DFT results

Within r2SCAN+rVV10, Ag3Te2Se4 (space group C2/m, no. 12) is found to have a mean interband ε2 from 800 to 2500 nm of 20.

VFe4Ga (space group Cmmm, no. 65) was studied in r2SCAN meta-GGA, where its interband ε2 (0.5 eV) equals 54, its interband ε2 (0.75 eV) equals 37, its interband ε2 (1 eV) equals 29, its interband ε2 (1.25 eV) equals 27, its interband ε2 (1.5 eV) equals 28 and its interband ε2 (2 eV) equals 25.

YVSi (space group P4/nmm) was studied in r2SCAN meta-GGA, where its electrons per atom (filled shells, Y 4d) equals 2.2, its band centre from the Fermi level (filled shells, Y 4d) equals -1.80 eV, its electrons per atom (filled shells, V 3d) equals 3.9, its band centre from the Fermi level (filled shells, V 3d) equals -1.33 eV, its electrons per atom (filled shells, Si 3p) equals 3.2 and its band centre from the Fermi level (filled shells, Si 3p) equals -2.51 eV.

Experimentally, unstrained C5H13N3O3 (P-1) has a volume of 9.02 Å³/atom (120 K, diffraction). Within HSE06+D3(BJ), C5H13N3O3 (space group P-1, no. 2) (-1% biaxial strain parallel to (001)) is found to have a volume of 8.9 Å³/atom.

NaBiNi2Te2 (space group P6_3/mmc, no. 194) was studied in r2SCAN meta-GGA (remark: the magnetic order is undecided), where its largest atomic moment equals 0.09 μB, its magnetisation equals 0.02 T, its size of the spin polarisation at Fermi level equals 12 % and its lead of parallel spins over the best other order equals 0.0 meV per magnetic atom.

Within r2SCAN with HSE06 band edges, NiSi on BAs(110) (remark: this method failed a lab check: a barrier's change between two contacts on one III–V crystal; this method failed a lab check: a barrier's change between two nitrides or other such compounds on Si or Ge) is found to have an electron barrier of 1.69 eV and a hole barrier of 0.07 eV.

PdV2O6 (space group C2/c) was studied in r2SCAN meta-GGA, where its r2SCAN gap without the coupling equals 0.80 eV.

Rh2CuSb (space group I4/mmm, no. 139) was studied in r2SCAN meta-GGA, where its interband ε2 (0.5 eV) equals 12, its interband ε2 (0.75 eV) equals 12, its interband ε2 (1 eV) equals 17, its interband ε2 (1.25 eV) equals 19, its interband ε2 (1.5 eV) equals 18 and its interband ε2 (2 eV) equals 17.

Within HSE06+SOC, holes in CuHg2BS4 (space group I-4) is found to have a Seebeck coefficient at 300 K (doping 1e+18 per cm³) of 558 μV/K, a Seebeck coefficient at 300 K (doping 1e+19 per cm³) of 362 μV/K, a Seebeck coefficient at 300 K (doping 1e+20 per cm³) of 194 μV/K and a Seebeck coefficient at 300 K (doping 1e+21 per cm³) of 98 μV/K.

Within r2SCAN meta-GGA, LaRu2B2 (space group Fddd, no. 70) is found to have a root mean square Fermi speed of 0.34 ×10⁶ m/s, a coupling weighted logarithmic mean phonon energy of 21 meV, a coupling weighted root mean square phonon energy of 34 meV, a lambda times mean square phonon energy of 460 meV², a phonon energy below which half of lambda lies of 18 meV and a highest phonon energy of 90 meV.

ScTi2Ta (space group P4/mmm) was studied in r2SCAN meta-GGA, where its reflectance (450 nm) equals 47 %, its reflectance (550 nm) equals 49 %, its reflectance (633 nm) equals 51 % and its reflectance (650 nm) equals 51 %.

Within r2SCAN meta-GGA, LaScNi2Si2 (space group P-3m1) is found to have a mean Bader charge (La) of 1.53 e, a mean Bader charge (Sc) of 1.55 e, a mean Bader charge (Ni) of -0.75 e and a mean Bader charge (Si) of -0.79 e.

Within r2SCAN+U, FrFeCr2O8 (space group P-3, no. 147) is found to have a calculated least direct gap of 2.33 eV and a calculated band gap with spin-orbit coupling of 2.28 eV.

Within r2SCAN meta-GGA, SrNb5O8 (space group P4/m, no. 83) is found to have a rms displacement at 298 K (Sr, c) of 0.114 Å, a rms displacement at 298 K (Sr, perpendicular to c) of 0.139 Å, a rms displacement at 298 K (Nb, c) of 0.051 Å, a rms displacement at 298 K (Nb, perpendicular to c) of 0.057 Å, a rms displacement at 298 K (O, c) of 0.076 Å and a rms displacement at 298 K (O, perpendicular to c) of 0.073 Å.

Cm(CN2)Cl (space group P2_1/m, no. 11) was studied in r2SCAN meta-GGA, where its nearest neighbours (C–N) equals 1.21 Å, its nearest neighbours (Cm–N) equals 2.48 Å and its nearest neighbours (Cm–Cl) equals 2.94 Å.

Within r2SCAN meta-GGA, ZrZnPN (space group R-3m, no. 166) is found to have a mean Bader basin volume (Zr) of 12.0 Å³, a mean Bader basin volume (Zn) of 12.3 Å³, a mean Bader basin volume (P) of 22.2 Å³ and a mean Bader basin volume (N) of 14.0 Å³.